Computed values

compound & symmetry & method & result & experiment \\
\hline
NiPt & I4/mmm & DFT-r2SCAN & shear modulus 93.4 GPa; modulus of elasticity in tension 248 GPa; Poisson's ratio σ 0.33; density 16 g cm⁻³; bulk modulus 237 GPa; universal anisotropy index A^U 0.42 & - \\
Y2Ru2CP2 & C2/m & DFT-r2SCAN & shear modulus 66.6 GPa; modulus of elasticity in tension 172 GPa; Poisson's ratio σ 0.29; density 6.54 g cm⁻³; bulk modulus 134 GPa; universal anisotropy index A^U 0.68 & - \\
Ca3PtCu & Pmmn & DFT-r2SCAN & shear modulus 11.0 GPa; modulus of elasticity in tension 30.0 GPa; Poisson's ratio σ 0.37; density 4.89 g cm⁻³; bulk modulus 34.3 GPa; universal anisotropy index A^U 22 & - \\
Nd2(C2O4)3·6H2O & P-1 & r2SCAN+rVV10 & shear modulus 14.0 GPa; modulus of elasticity in tension 36.9 GPa; Poisson's ratio σ 0.32; density 2.88 g cm⁻³; bulk modulus 28.0 GPa; universal anisotropy index A^U 5.1 & - \\
Y6Zn5In & Immm & DFT-r2SCAN & shear modulus 38.7 GPa; modulus of elasticity in tension 96.9 GPa; Poisson's ratio σ 0.25; density 5.78 g cm⁻³; bulk modulus 64.8 GPa; universal anisotropy index A^U 0.75 & - \\
C14H6Ag2N2NiO10 & P-1 & r2SCAN+rVV10 & shear modulus 12.0 GPa; modulus of elasticity in tension 31.8 GPa; Poisson's ratio σ 0.32; density 2.90 g cm⁻³; bulk modulus 26.9 GPa; universal anisotropy index A^U 3.1 & - \\
HfNi6Si4 & P-6m2 & DFT-r2SCAN & shear modulus 84.1 GPa; modulus of elasticity in tension 222 GPa; Poisson's ratio σ 0.32; density 8.12 g cm⁻³; bulk modulus 207 GPa; universal anisotropy index A^U 0.13 & - \\
Li4Ni5O10 & P-1 & DFT-r2SCAN & shear modulus 72 GPa; modulus of elasticity in tension 181 GPa & - \\
GeNbSe & P4/nmm & DFT-r2SCAN & shear modulus 32 GPa; modulus of elasticity in tension 79 GPa & - \\
Co2NiAl3 & P4/mmm & DFT-r2SCAN & shear modulus 113 GPa; modulus of elasticity in tension 280 GPa; Poisson's ratio σ 0.24; density 6.17 g cm⁻³; bulk modulus 177 GPa; universal anisotropy index A^U 0.58 & - \\
ScVCo2Sb2 & Pmn2_1 & DFT-r2SCAN & shear modulus 77.7 GPa; modulus of elasticity in tension 196 GPa; Poisson's ratio σ 0.26; density 7.40 g cm⁻³; bulk modulus 138 GPa; universal anisotropy index A^U 0.09 & - \\
Sc4Rh7Si6 & Im-3m & DFT-r2SCAN & shear modulus 100 GPa; modulus of elasticity in tension 252 GPa; Poisson's ratio σ 0.26; density 6.93 g cm⁻³; bulk modulus 173 GPa; universal anisotropy index A^U 0.03 & - \\
HfMoN & P4/nmm & DFT-r2SCAN & shear modulus 157 GPa; modulus of elasticity in tension 395 GPa & - \\
L12 ScAl3 & - & DFT-r2SCAN & shear modulus 80 GPa; modulus of elasticity in tension 186 GPa & shear modulus = 68 GPa, Young's modulus = 166 GPa (L1_2, 298 K) \\
ZnSeO3·H2O & P2_1/c & r2SCAN+rVV10 & shear modulus 23.6 GPa; modulus of elasticity in tension 57.9 GPa; Poisson's ratio σ 0.23; density 4.06 g cm⁻³; bulk modulus 28.7 GPa; universal anisotropy index A^U 1.7 & density = 3.83 g/cm³ (monoclinic) \\
Ba5In6 & P-6m2 & DFT-r2SCAN & shear modulus 14.0 GPa; modulus of elasticity in tension 35.7 GPa; Poisson's ratio σ 0.28; density 5.60 g cm⁻³; bulk modulus 26.9 GPa; universal anisotropy index A^U 0.38 & - \\
YPd4 & P4/m & DFT-r2SCAN & shear modulus 50 GPa; modulus of elasticity in tension 134 GPa & - \\
LaPt2AuSi & P4/nmm & DFT-r2SCAN & shear modulus 25.4 GPa; modulus of elasticity in tension 71.8 GPa; Poisson's ratio σ 0.41; density 12.9 g cm⁻³; bulk modulus 137 GPa; universal anisotropy index A^U 6.1 & - \\
alpha-PbBiVO5 & - & DFT-r2SCAN & shear modulus 17.6 GPa; modulus of elasticity in tension 42.3 GPa; Poisson's ratio σ 0.20; density 7.03 g cm⁻³; bulk modulus 12.6 GPa; universal anisotropy index A^U 11 & - \\
WMo2O8 & P-3m1 & DFT-r2SCAN & shear modulus 11 GPa; modulus of elasticity in tension 31 GPa & - \\
Ni9Ge2Si & P-3m1 & DFT-r2SCAN & shear modulus 106 GPa; modulus of elasticity in tension 275 GPa & - \\
SrMg2Cu4 & I4/mcm & DFT-r2SCAN & shear modulus 18.7 GPa; modulus of elasticity in tension 50.3 GPa; Poisson's ratio σ 0.34; density 5.02 g cm⁻³; bulk modulus 53.6 GPa; universal anisotropy index A^U 0.38 & - \\
Ag2ZnF6 & P2_1/c & DFT-r2SCAN & shear modulus 13.2 GPa; modulus of elasticity in tension 36.1 GPa; Poisson's ratio σ 0.37; density 5.01 g cm⁻³; bulk modulus 41.4 GPa; universal anisotropy index A^U 3.8 & - \\
Ca5As2OS & Cmc2_1 & DFT-r2SCAN & shear modulus 28.2 GPa; modulus of elasticity in tension 69.4 GPa; Poisson's ratio σ 0.23; density 3.17 g cm⁻³; bulk modulus 41.0 GPa; universal anisotropy index A^U 1.2 & - \\
LaPd2Au4 & I4/mmm & DFT-r2SCAN & shear modulus 35.4 GPa; modulus of elasticity in tension 97.3 GPa; Poisson's ratio σ 0.38; density 14.1 g cm⁻³; bulk modulus 130 GPa; universal anisotropy index A^U 0.89 & - \\
B7C2N7 & Cm & DFT-r2SCAN & shear modulus 95 GPa; modulus of elasticity in tension 229 GPa & - \\
Mg2CuN & Cmcm & DFT-r2SCAN & shear modulus 46.1 GPa; modulus of elasticity in tension 116 GPa; Poisson's ratio σ 0.26; density 3.89 g cm⁻³; bulk modulus 75.2 GPa; universal anisotropy index A^U 0.63 & - \\
Ag4CuI5 & C2/m & r2SCAN+rVV10 & shear modulus 7 GPa; modulus of elasticity in tension 18 GPa & - \\
Y6GaSe3S2 & C2/m & DFT-r2SCAN & shear modulus 49.9 GPa; modulus of elasticity in tension 124 GPa; Poisson's ratio σ 0.24; density 5.33 g cm⁻³; bulk modulus 79.6 GPa; universal anisotropy index A^U 0.95 & - \\
SrAsF5 & Pbcm & DFT-r2SCAN & shear modulus 21.3 GPa; modulus of elasticity in tension 54.4 GPa; Poisson's ratio σ 0.28; density 4.12 g cm⁻³; bulk modulus 40.7 GPa; universal anisotropy index A^U 0.69 & - \\
Ti9GeS16 & C2/m & DFT-r2SCAN & shear modulus 40 GPa; modulus of elasticity in tension 97 GPa & - \\
Hf3Ni4Bi4 & I-42m & DFT-r2SCAN & shear modulus 59.8 GPa; modulus of elasticity in tension 151 GPa; Poisson's ratio σ 0.27; density 11.5 g cm⁻³; bulk modulus 108 GPa; universal anisotropy index A^U 0.02 & - \\